DFT results

Task: estimate the AM05 result for B20 CoSi.
Answer: polycrystalline shear modulus G 133 GPa, polycrystalline Young's modulus E 339 GPa, aggregate Poisson's ratio 0.272, elastic stiffness c11 423 GPa, elastic stiffness c12 160 GPa and elastic stiffness c13 160 GPa
In experiments on it, the C11 is 354.3 GPa (single crystal, 6.5 K, sound velocities) and the C12 is 131.3 GPa (single crystal, 300 K).

Q: What does revPBE+D3 give for NbN (Fm-3m)?
A: The polycrystalline shear modulus G is 142 GPa, the polycrystalline Young's modulus E is 374 GPa, the aggregate Poisson's ratio is 0.314, the elastic stiffness c11 is 771 GPa, the elastic stiffness c12 is 117 GPa and the elastic stiffness c13 is 117 GPa.
Experimentally, NbN (Fm-3m) has a shear modulus of 165 GPa (Voigt average of elastic constants measured by neutron scattering), a Young's modulus of 360 GPa (cubic, 298 K), a Poisson's ratio of 0.26 (sound velocity), a C11 of 608 GPa (295 K, neutron scattering) and a C12 of 134 GPa (295 K, neutron scattering).